First-principles data

Compound & Space group & System & Functional & Remark & Result & expt. \\
\hline
BiSrBaF & P4/nmm & - & SCAN+rVV10 & - & heat of formation -2.12 eV per atom & - \\
beta-GaN & - & - & DFT-r2SCAN & - & modulus of rigidity 113 GPa; modulus of elasticity 284 GPa & GaN (F-43m): Young's modulus 293 GPa (film, Berkovich nanoindentation); GaN (P63mc): shear modulus 123 GPa (isotropic average of measured elastic constants) \\
NbAl2C2 & R-3m & - & PET-OMAD-S (machine-learned potential) & - & frequency of the lowest Γ-point optical mode (negative values denote imaginary frequencies) 190.1 cm^-1 & - \\
HfPbSe3 & Pnma & temperature: 600, bands: hse06, carriers: electrons, doping: 19 & AMSET without the carriers' screening of phonons (r²SCAN's bands fitted to HSE06's, with spin-orbit coupling) & - & electron mobility at 600 K (AMSET) 7 cm2/V·s; electron drift mobility along the second-best axis at T = 600 K from AMSET 8 cm2/V·s; fraction of electron scattering due to polar phonons in the pure crystal at 600 K 97 %; 1/τ_POP (electrons, pure crystal, 600 K) 310.7 per ps; AMSET-calculated mobility at 600 K for an electron concentration of 10¹⁹ cm⁻³ 7 cm2/V·s; electron conductivity σn at 600 K (10¹⁹ electrons/cm³, AMSET) 11 S/cm & - \\
Na3AlSe3 & P21/c & - & r²SCAN+rVV10 & - & band gap pressure coefficient 135 meV/GPa; computed hydrostatic deformation potential of the gap (dE_g/dlnV) -3.46 eV; computed volume deformation potential of the minimum direct band gap -4.05 eV; bulk modulus (K) 25.7 GPa & - \\
wurtzite ZnO & P63mc & Cu on Zn's site next to F on O's site & DFT-HSE06 & - & Eb for (Cu_Zn-F_O)¹⁺ formed from Cu_Zn⁰ + F_O¹⁺ (> 0 is attractive) 0.34 eV; Eb for (Cu_Zn-F_O)⁰ formed from Cu_Zn⁰ + F_O¹⁺ + e⁻ (> 0 is attractive) 0.76 eV & - \\
MnMoVTi & P4mm & - & DFT-r2SCAN & - & reflectivity (450 nm) 58 %; reflectivity (550 nm) 56 %; reflectivity (633 nm) 59 %; reflectivity (650 nm) 60 % & - \\
cubic Y2O3 & - & substitutional germanium impurity at the yttrium site neighboring a substitutional silicon impurity at the yttrium site & DFT-r2SCAN & the host may rearrange around Ge_Y–Si_Y(+4) & (4+/3+) defect level above the top of the valence band -0.43 eV & - \\
ε-GaSe & - & - & r²SCAN+rVV10 & - & modulus of rigidity 20 GPa; modulus of elasticity 49 GPa & - \\
MgSc2Ge2 & P4/mbm & neutral Ge vacancy, 30-atom cell & DFT-PBEsol & - & average DOS within approximately ±0.4 eV of the Fermi level 0.440 states/eV per atom & - \\
Ti4Nb4Ir & I4/mmm & - & DFT-r2SCAN & - & average Bader charge of Ti 0.95 e; average Bader charge of Nb -0.40 e; average Bader charge of Ir -2.20 e & - \\
CeLi2K2Se4 & C2/m & - & r²SCAN+rVV10 & - & Pugh's ductility index (B/G) 1.80; longitudinal elastic wave velocity (vl) 3.75 km/s; transverse elastic wave velocity vt 2.12 km/s; vm 2.36 km/s; ΘD 237 K; κL,min 0.51 W/(m·K) & - \\
V2AuC & R-3m & - & DFT-r2SCAN & - & electric field gradient (EFG) Vzz at vanadium nuclei 2.01 ×10²¹ V/m²; η of the EFG at V 0.00; magnitude of the V quadrupole coupling constant 2.53 MHz; highest pure quadrupole resonance frequency of vanadium 0.542 MHz & - \\
SnNpLi2Cl8 & P-1 & - & r²SCAN+rVV10 & - & heat of formation -1.89 eV per atom & - \\
W3Nb4 & Cm & - & DFT-r2SCAN & - & hyperbolic bandwidth 0.00 eV; average interband dielectric loss factor ε″ over the 800–2500 nm band 37 & - \\
ErDyCs2Se4 & P-3m1 & - & r²SCAN+rVV10 & - & splitting of the top two valence bands 0.00 eV & - \\
Ba2LaGeSe5 & Cmc21 & (010) surface, ending in Se over Se & r²SCAN+rVV10 & - & surface energy σ 0.50 J/m2 & - \\
FePt6Sn & P4/mmm & - & DFT-r2SCAN & - & incompressibility 233 GPa & - \\
ordered Mg0.8Zn0.2Se & I-4 & bands: hse06, direction: fastest, kelvin: 300, field: 100, length: 50, height: 1.34 & ensemble Monte Carlo (on r²SCAN's valleys corrected by HSE06, with an input set by hand) & with an input chosen by hand & peak drift velocity vp of electrons 1.86 10⁷ cm/s; field required for 90% of maximum electron velocity 63 kV/cm; field strength at which the electron drift velocity vd peaks 81 kV/cm; percentage fall in electron velocity from its maximum on doubling the field 29 %; electron vd (100 kV/cm) 1.76 10⁷ cm/s; average electron energy at 100 kV/cm 0.723 eV & - \\
Al9Co2Eu & P6/mmm & - & DFT-r2SCAN & - & magnetisation μ0M 0.40 T; electron spin polarisation at εF 23 % & - \\
AgLuYO2 & I4mm & - & DFT-r2SCAN & - & heat of formation -2.64 eV per atom & - \\
Sc3CSe2 & C2/m & - & DFT-r2SCAN & - & worst-axis ρ0λ 37.5 ×10⁻¹⁶ Ω m² & - \\
ordered Cs0.25Rb0.5K0.25Br & P2/m & - & r²SCAN+rVV10 & - & splitting of the top two valence bands 0.00 eV & - \\
Lu3O2F5 & Pnma & - & DFT-r2SCAN & - & heat of formation -4.26 eV per atom & - \\